| crystal | space group | method | result | observed |
|---|---|---|---|---|
| BaPd3In | Imma | r2SCAN meta-GGA | shear modulus 27.5 GPa; Young's modulus 72.4 GPa; Poisson ratio 0.31; density 7.98 g/cm³; hydrostatic bulk modulus 61.7 GPa; universal anisotropy index 0.47 | - |
| NaCaIrH<sub>6</sub> | No. 216 | r2SCAN meta-GGA | shear modulus 32.4 GPa; Young's modulus 79.0 GPa; Poisson ratio 0.22; density 4.70 g/cm³; hydrostatic bulk modulus 47.1 GPa; universal anisotropy index 0.01 | - |
| Hf<sub>2</sub>ZrN<sub>2</sub> | No. 166 | r2SCAN meta-GGA | shear modulus 143 GPa; Young's modulus 352 GPa; Poisson ratio 0.23; density 11.2 g/cm³; hydrostatic bulk modulus 216 GPa; universal anisotropy index 0.18 | - |
| CaPd<sub>4</sub>Al<sub>8</sub> | No. 139 | r2SCAN meta-GGA | shear modulus 74.4 GPa; Young's modulus 186 GPa; Poisson ratio 0.25; density 5.39 g/cm³; hydrostatic bulk modulus 124 GPa; universal anisotropy index 0.17 | - |
| CdGa<sub>2</sub>GeAs<sub>4</sub> | No. 17 | r2SCAN+rVV10 | shear modulus 38 GPa; Young's modulus 95 GPa | - |
| LiCa<sub>4</sub>GaAs<sub>2</sub>Te<sub>3</sub> | No. 10 | r2SCAN+rVV10 | shear modulus 31 GPa; Young's modulus 76 GPa | - |
| ScFe<sub>3</sub>Si<sub>2</sub> | No. 59 | r2SCAN meta-GGA | shear modulus 73 GPa; Young's modulus 187 GPa | - |
| Mg<sub>2</sub>Al<sub>2</sub>O<sub>5</sub> | No. 164 | r2SCAN meta-GGA | shear modulus 71 GPa; Young's modulus 171 GPa | - |
| Pd<sub>6</sub>Ag<sub>5</sub>Ga | No. 71 | r2SCAN meta-GGA | shear modulus 29 GPa; Young's modulus 82 GPa | - |
| BaBAsS<sub>4</sub> | No. 62 | r2SCAN+rVV10 | shear modulus 14.0 GPa; Young's modulus 36.7 GPa; Poisson ratio 0.31; density 3.39 g/cm³; hydrostatic bulk modulus 29.0 GPa; universal anisotropy index 3.9 | - |
| NbW<sub>3</sub>Mo<sub>2</sub> | No. 74 | r2SCAN meta-GGA | shear modulus 129 GPa; Young's modulus 336 GPa; Poisson ratio 0.30; density 14.4 g/cm³; hydrostatic bulk modulus 279 GPa; universal anisotropy index 0.15 | - |
| Ni2VGe | P21/m | r2SCAN meta-GGA | shear modulus 59.1 GPa; Young's modulus 158 GPa; Poisson ratio 0.33; density 8.12 g/cm³; hydrostatic bulk modulus 149 GPa; universal anisotropy index 2.4 | - |
| La<sub>8</sub>As<sub>4</sub>Se<sub>3</sub>S | No. 166 | r2SCAN+rVV10 | shear modulus 42.5 GPa; Young's modulus 107 GPa; Poisson ratio 0.26; density 6.13 g/cm³; hydrostatic bulk modulus 74.6 GPa; universal anisotropy index 1.4 | - |
| VMo<sub>7</sub> | No. 123 | r2SCAN meta-GGA | shear modulus 120 GPa; Young's modulus 313 GPa; Poisson ratio 0.30; density 9.78 g/cm³; hydrostatic bulk modulus 264 GPa; universal anisotropy index 0.32 | - |
| rorisite (calcium chloride fluoride) | - | r2SCAN meta-GGA | shear modulus 30 GPa; Young's modulus 75 GPa | - |
| CaSnO3 | Imma | r2SCAN meta-GGA | shear modulus 81.3 GPa; Young's modulus 210 GPa; Poisson ratio 0.29; density 5.49 g/cm³; hydrostatic bulk modulus 167 GPa; universal anisotropy index 0.14 | CaSnO3 (Pnma): shear modulus = 89.3 GPa (powder, ultrasonic interferometry), bulk modulus = 166 GPa (powder, ultrasonic interferometry); CaSnO3 (perovskite type, Pnma): density = 5.572 g/cm³ (X-ray cell volume) |
| SrCrN2 | P21/c | r2SCAN meta-GGA | shear modulus 27.9 GPa; Young's modulus 76.0 GPa; Poisson ratio 0.36; density 4.69 g/cm³; hydrostatic bulk modulus 91.9 GPa; universal anisotropy index 1.1 | - |
| Sc<sub>2</sub>OS | No. 160 | r2SCAN meta-GGA | shear modulus 94 GPa; Young's modulus 228 GPa | - |
| Pd<sub>3</sub>B | No. 44 | r2SCAN meta-GGA | shear modulus 42.4 GPa; Young's modulus 118 GPa; Poisson ratio 0.39; density 10.5 g/cm³; hydrostatic bulk modulus 171 GPa; universal anisotropy index 2.8 | Pd3B (Pnma): density = 10.925 g/cm³ (X-ray) |
| Pd2Se | C2/c | r2SCAN meta-GGA | shear modulus 28.0 GPa; Young's modulus 78.3 GPa; Poisson ratio 0.40; density 9.78 g/cm³; hydrostatic bulk modulus 126 GPa; universal anisotropy index 3.9 | - |
| CaNi<sub>4</sub>As<sub>3</sub> | No. 123 | r2SCAN meta-GGA | shear modulus 42 GPa; Young's modulus 112.3 GPa | - |
| Zr<sub>6</sub>P<sub>2</sub>S | No. 12 | r2SCAN meta-GGA | shear modulus 66.3 GPa; Young's modulus 170 GPa; Poisson ratio 0.28; density 6.09 g/cm³; hydrostatic bulk modulus 130 GPa; universal anisotropy index 1.0 | - |
| MgZr<sub>2</sub> | No. 139 | r2SCAN meta-GGA | shear modulus 30.5 GPa; Young's modulus 78.6 GPa; Poisson ratio 0.29; density 4.92 g/cm³; hydrostatic bulk modulus 61.9 GPa; universal anisotropy index 2.6 | - |
| NiIn2Se4 | P1 | r2SCAN+rVV10 | shear modulus 16.9 GPa; Young's modulus 44.3 GPa; Poisson ratio 0.31; density 5.51 g/cm³; hydrostatic bulk modulus 38.3 GPa; universal anisotropy index 1.4 | - |